Experimental results

Na2MnGaF7 (trigonal weberite type, P3121, 66 atoms per cell, 298 K) by measurement -> cell volume V 858.2 Å³, or 13.00 Å³ per atom
ScAgSn (Ima2, Z = 12, 293 K, diffraction) by measurement -> cell volume V 754.7 Å³, or 20.96 Å³ per atom
Ba2Ti2Fe2As4O (I4/mmm, 22 atoms per cell, 298 K, diffraction) by measurement -> cell volume V 443.6 Å³, or 20.16 Å³ per atom
Hg2Cl2 (I4/mmm, Z = 2, 303 K, X-ray powder diffraction) by measurement -> cell volume V 220.4 Å³, or 27.55 Å³ per atom
NaZn13 (cF112, Fm-3c, 112 atoms per cell) by measurement -> cell volume V 1852 Å³, or 16.53 Å³ per atom
Mn (P4132, 20 atoms per cell, diffraction) by measurement -> cell volume V 251.8 Å³, or 12.59 Å³ per atom
DyCu4Ag (AuBe5 type, F-43m, 24 atoms per cell, powder, X-ray diffraction) by measurement -> cell volume V 359.7 Å³, or 14.99 Å³ per atom
Mg2TiO4 (cubic spinel, Fd-3m, Z = 8, ceramic, as sintered, X-ray diffraction) by measurement -> cell volume V 603.4 Å³, or 10.77 Å³ per atom